DFT results

Within r²SCAN, ErNi4Au intermetallic in F-43m, no. 216 is found to have a dNN(Ni–Ni) of 2.42 Å, a first-neighbor distance r(Er–Ni) of 2.85 Å and a first-neighbor distance r(Ni–Au) of 2.85 Å.

Within HSE06, NiNpCl6 in P-31m is found to have a magnitude of the largest Np magnetic moment within atomic spheres of 2.87 μ_B and a magnitude of the largest Ni magnetic moment within atomic spheres of 1.67 μ_B.

Na3Dy2BiTe6 (sodium dysprosium bismuth telluride) in C2/m, no. 12 was studied in r2SCAN+rVV10, where its electron m* at 16° relative to the a–b plane normal equals 0.63 m_0, its effective electron mass at 16° to the a direction equals 0.87 m_0 and its me* along b equals 0.90 m_0.

Sr5P2O2 in Pmn21, no. 31 was studied in r²SCAN, where its cell volume per atom equals 26.3 A^3/atom.

SO3 in P21/c was studied in r2SCAN+rVV10, where its number of electrons in occupied 3p states per S atom equals 1.5, its occupied S 3p band center relative to the valence band maximum equals -6.34 eV, its number of electrons in occupied 2p states per O atom equals 4.7 and its occupied O 2p band center relative to the valence band maximum equals -2.55 eV.

Within r2SCAN+rVV10, C5H4N4O in P21/c, no. 14 is found to have an energy above the hull (EAH) of 407 meV atom⁻¹, an atomization energy per atom of 4.92 eV/atom and a mass density of 1.71 g/cm³.

Within r2SCAN+U, SrFe2Se4O12 in P2/m, no. 10 is found to have a mean vibrational wavenumber of the Sr sublattice of 114 1/cm, a mean vibrational wavenumber of the Fe sublattice of 242 1/cm, a mean vibrational wavenumber of the Se sublattice of 258 1/cm and a mean vibrational wavenumber of the O sublattice of 424 1/cm.

HfSnO4 in Pnc2 was studied in OFR2, where its computed Eg equals 3.21 eV.

Pt3Pd2Zn4 intermetallic in P-3m1, no. 164 was studied in r²SCAN, where its cell volume per atom equals 14.2 A^3/atom.

Within r2SCAN+rVV10 with HSE06 band edges, the tetragonal YSi2 (103)/orthorhombic GeSe (100) interface (remark: this method failed a lab check: a barrier's change between two metals on one substrate) is found to have a Schottky barrier to the conduction band of 0.66 eV and a Schottky barrier to the valence band of 0.67 eV.

orthorhombic perovskite InYO3 was studied in WC (remark: doubtful: it includes the strain energy of another functional's geometry), where its formation energy from the elements equals -2.61 eV/atom.

Sr3Mg4Ag4 in Immm was studied in r²SCAN, where its lightness (L*) equals 87, its a* equals 4, its CIE b* equals 2 and its chroma (C*ab) equals 5.

rutile HfO2 was studied in an optimally tuned hybrid with spin-orbit coupling, where its computed Eg equals 6.46 eV. As measured, HfO2 (phase not stated) has a band gap of 5.8 eV.

CuMg14AlO16 in P4/mmm was studied in r2SCAN + spin-orbit coupling (remark: The undoped crystal's own electrons and holes change the coefficient by 10 μV/K or more up to 10¹⁹ per cm³ at 900 K, and the second set's often at heavier doping and lower temperature too. Those values, of which some even have their sign reversed, hang on the gap, and on giving electrons and holes the same relaxation time. r2SCAN usually makes a gap too narrow. HSE06 gives these bands a gap of 2.36 eV), where its S (undoped, 600 K) equals -675 μV/K and its S (undoped, 900 K) equals -468 μV/K.

HgPb2O2Br2 in C2/m, no. 12 was studied in r2SCAN+rVV10, where its average atomic basin volume of lead from Bader analysis equals 23.5 Å³, its average atomic basin volume of mercury from Bader analysis equals 21.0 Å³, its average atomic basin volume of oxygen from Bader analysis equals 13.4 Å³ and its average atomic basin volume of bromine from Bader analysis equals 33.1 Å³.

Ti2MoCr intermetallic in Fm-3m, no. 225 was studied in LAK (remark: not the ground state; doubtful: it includes the strain energy of another functional's geometry), where its formation energy from the elements equals 0.00 eV/atom.

Within HSE06, Tl2Sn2S3 in C2/c is found to have a cell volume per atom of 29.2 A^3/atom.

Within r²SCAN, Nb2Ru3Sn2 intermetallic in R3m, no. 160 (at 300 K) is found to have a phonon frequency at 50% of cumulative κ_lat (grain size 100 nm) of 93 1/cm and a phonon frequency at 90% of cumulative κ_lat (grain size 100 nm) of 189 1/cm.

ZnSe in R3m was studied in PBEsol, where its cell volume per atom equals 22.4 A^3/atom. Measurements on ZnSe (F-43m) find a volume of 22.55 Å³/atom (diffraction).

BaPt4In6 intermetallic in I-42m, no. 121 was studied in PET-MAD-S 1.6 (machine-learned potential), where its cell volume per atom equals 23.0 A^3/atom.

Y2Au2ZnHg2 intermetallic in P-1, no. 2 (P-1 order with 75% unlike pairs) was studied in r²SCAN, where its compression modulus equals 88 GPa.

Within r2SCAN+rVV10, Ba2AuP (barium gold phosphide) in Fm-3m, no. 225 is found to have a square root of the per-axis mean-square displacement (MSD) of Ba at 0 K of 0.043 Å, a square root of the per-axis mean-square displacement (MSD) of Au at 0 K of 0.044 Å and a square root of the per-axis mean-square displacement (MSD) of P at 0 K of 0.059 Å.

Within r2SCAN+rVV10, AuRbPo2 in P4/mbm, no. 127 is found to have an electron effective mass m* of 0.53 m_0.

YGdAsI2 in P3m1, no. 156 was studied in r2SCAN+rVV10, where its net spin moment equals 0.00 μ_B/atom.

A C_O center in Pb4O8BP in P21/c, no. 14 (site 4e at 0.21 0.72 0.16, in the growth that favours it most) was studied in r2SCAN with HSE06 band edges, where its defect formation energy at the valence band maximum (q = +2) equals 1.44 eV, its defect formation energy at the valence band maximum (q = +1) equals 3.76 eV, its defect formation energy at the valence band maximum (q = -1) equals 6.78 eV and its defect formation energy at the valence band maximum (q = -2) equals 8.92 eV.

Within r2SCAN+rVV10, BiInTe (bismuth indium telluride) in Pnma, no. 62 (at 300 K) is found to have a median group velocity vg of the heat carriers in the most thermally resistive direction of 0.74 km/s and a median lifetime of heat-carrying phonons along the direction of lowest thermal conductivity of 46 ps.

Within r²SCAN, ScRuIn2 in Cmcm is found to have a 400–700 nm absorption cross section per volume of a sphere in water in the small-particle limit of 11 μm²/μm³ and a 700–1350 nm absorption cross section per volume of a sphere in water in the small-particle limit of 4.6 μm²/μm³.

Within r²SCAN, L12 AgPd3 is found to have a volume scaling exponent of the magnetic moment of 7.73 and a bulk modulus under hydrostatic loading of 158 GPa.

Ni6SbTe2 in I-4m2, no. 119 was studied in r2SCAN+rVV10, where its mass density equals 8.54 g/cm³, its atomization energy per atom equals 4.22 eV/atom and its D(EF) equals 0.586 per eV per atom.

Within r2SCAN with HSE06 band edges, a N_O center in Ba2GaNbO6 (barium gallium niobium oxide) in Fm-3m, no. 225 (in the growth that favours it most) is found to have a defect formation energy at the valence band maximum (q = +1) of 1.14 eV, a defect formation energy at the valence band maximum (q = 0) of 2.60 eV and a defect formation energy at the valence band maximum (q = -1) of 4.32 eV.

Y2OC2N4 in C2/c, no. 15 was studied in r²SCAN, where its energy spacing of the two uppermost valence bands equals 0.00 eV.

Within r²SCAN, AcMgON in Pca21 is found to have an energy above the hull (EAH) of 65 meV atom⁻¹, an atomization energy per atom of 5.28 eV/atom, a mass density of 7.03 g/cm³ and a formation enthalpy with spin-orbit coupling of -2.067 eV/atom.